Simulation summary

Task: estimate the r2SCAN result for the (100) surface of Sr6FeIr2O12 [C2/m] (ending in half a plane of Fe over Sr).
Answer: electron work function 3.17 eV

Q: What does r2SCAN+U give for Bi₂NiUO₈ [Cmmm, #65]?
A: The ρλ along the worst axis is 175 ×10⁻¹⁶ Ω m².

Q: What does r2SCAN give for GaZrSbO₆ [P4₂nm, #102]?
A: The elastic stiffness constant C11 is 270 GPa, the elastic stiffness constant C12 is 174 GPa, the elastic stiffness constant C13 is 152 GPa, the elastic stiffness constant C33 is 430 GPa, the elastic stiffness constant C44 is 99.6 GPa and the elastic stiffness constant C66 is 196 GPa.

Task: estimate the r2SCAN result for Np₂BrF₆ [C2/m, #12].
Answer: electron effective mass m* 4.20 m_e

Q: What does r2SCAN give for recoil-free γ-ray resonance absorption by ruthenium-99 in Yb₅Ru₁₉P₁₂ [P-62m, #189]?
A: The site-averaged isomer shift δIS (rel. to Ru metal) is -0.39 mm/s.

Q: What does PBEsol give for Ta₆Nb₅Rh [Immm, #71]?
A: The incompressibility is 206 GPa.

Q: What does r2SCAN give for Co₄RuGa₅ [P4/mmm, #123]?
A: The DOS at the Fermi level is 0.26 per eV per atom.

Q: What does SCAN+rVV10 give for SnVS₃Se [P3m1, #156]?
A: The magnetic moment is 0.19 μB per atom.

Q: What does r2SCAN give for PbCu6O8 [Fm-3m]?
A: The largest local moment is 0.55 μ_B, the saturation magnetic polarisation Js is 0.00 T and the energy gain of the FM state over the most stable alternative spin configuration is -79 meV per magnetic atom.

Q: What does HSE06 with spin–orbit coupling give for PtSnS4 [P2/m]?
A: The undoped Seebeck coefficient along the best-conducting direction at 900 K is 232 uV/K, the zero-doping Seebeck coefficient at 900 K in the second most conductive principal direction is -277 uV/K and the Seebeck coefficient α without doping (third most conductive axis, T = 900 K) is -731 uV/K.

Q: What does r2SCAN with HSE06 band edges give for Eu on Ga's site in Ga3Al2P3S3 [Pmm2] (site 2h at 0.5 0.17 0.49, in the growth that favours it most)?
A: The defect formation energy at the valence band maximum (q = +1) is 2.64 eV, the defect formation energy at the valence band maximum (q = 0) is 3.06 eV and the defect formation energy at the valence band maximum (q = -1) is 4.22 eV.

Task: estimate the HSEsol result for cubic perovskite BaZrO₃.
Answer: calculated band-gap energy 4.69 eV
In the lab, it shows a band gap of 4.93 eV (powder, diffuse reflectance).

Task: estimate the r2SCAN result for Mg₂Ni₃In₂ [R3m, #160].
Answer: interband part of Im ε(ω) at a photon energy of 0.5 eV 46, interband part of Im ε(ω) at a photon energy of 0.75 eV 41, interband part of Im ε(ω) at a photon energy of 1 eV 44, interband part of Im ε(ω) at a photon energy of 1.25 eV 28, interband part of Im ε(ω) at a photon energy of 1.5 eV 19 and interband part of Im ε(ω) at a photon energy of 2 eV 9.4

Task: estimate the r2SCAN+rVV10 result for the (0001) ordered InSe₀.₅S₀.₅ surface [P3m1, #156].
Answer: specific surface energy 0.08 J/m^2

Q: What does r2SCAN+rVV10 give for Rh(111)/KNdTe₂(0001) (remark: this method failed a lab check: work of separation)?
A: The work of separation is 0.441 J/m^2.

Task: estimate the OFR2 result for a neutral Ni monovacancy (V_Ni) in LaNi₂Al₃ [P6/mmm, #191] (54-atom cell, μi = μi(pure element)) (remark: doubtful: it includes the strain energy of another functional's geometry).
Answer: defect formation energy 1.29 eV

Q: What does r2SCAN with HSE06 band edges give for N on O's site in La2SiO5 [P21/c] (site 4e at 0.29 0.07 0.37, in the growth that favours it most)?
A: The defect formation energy at the valence band maximum (q = +3) is -2.77 eV, the defect formation energy at the valence band maximum (q = +2) is -0.98 eV, the defect formation energy at the valence band maximum (q = 0) is 2.10 eV and the defect formation energy at the valence band maximum (q = -1) is 4.14 eV.

Q: What does r2SCAN give for a neutral Ta monovacancy (v_Ta) (site 4 of 5) in Ta₅VCN₅ [P3m1, #156] (calculated in a cell of 48 atoms)?
A: The average outward displacement of the defect's nearest neighbors is 0.087 angstrom and the maximum change in position of a host atom is 0.151 angstrom.

Task: estimate the r2SCAN+rVV10 result for C₆H₆CdN₁₀O₂S [P-1, #2].
Answer: monolayer thickness excluding van der Waals radii 9.11 angstrom, interlayer d-spacing of the bulk 8.90 angstrom and closest interlayer contact distance 2.27 angstrom

Q: What does r2SCAN give for SrAgAu₂Al [I-4m2, #119]?
A: The strontium electric field gradient (Vzz) is 3.72 ×10²¹ V/m², the Sr quadrupolar asymmetry parameter ηQ is 0.00, the Sr quadrupolar coupling constant CQ (absolute value) is 27.5 MHz, the highest pure quadrupole resonance frequency of strontium is 4.58 MHz, the silver electric field gradient (Vzz) is 2.06 ×10²¹ V/m² and the Ag quadrupolar asymmetry parameter ηQ is 0.00.

Q: What does r2SCAN give for Mg₆CuAu₅ [Cmmm, #65]?
A: The plasma energy is 7.87 eV, the rms electron group velocity at EF is 12.3 ×10⁵ m/s, the ρ0λ product is 10.1 ×10⁻¹⁶ Ω m², the plasma frequency along the direction where it is lowest is 7.58 eV, the largest intraband plasma frequency is 8.11 eV and the figure of merit ρλ along the optimal transport axis is 9.52 ×10⁻¹⁶ Ω m².

Task: estimate the r2SCAN with HSE06 band edges result for Fe at an interstitial site (Feᵢ) in corundum (Al₂O₃) (in the growth environment that most promotes this defect) (remark: further charges may be stable).
Answer: defect formation energy at the valence band maximum (q = -2) 24.30 eV, defect formation energy at the valence band maximum (q = -3) 33.10 eV and defect formation energy at the valence band maximum (q = -4) 41.35 eV

Q: What does a fit to the RPA's screening (on r2SCAN's bands) give for γ-Ca₂SiO₄?
A: The screening parameter μ is 1.41 Å⁻¹.

Q: What does r2SCAN give for Al on Si's site next to interstitial Li in α-quartz SiO2 [P3221] (remark: some electrons of Al_Si–Li_i(-2) may be the host's own)?
A: The (0/-2) CTL above the VBM is 6.79 eV.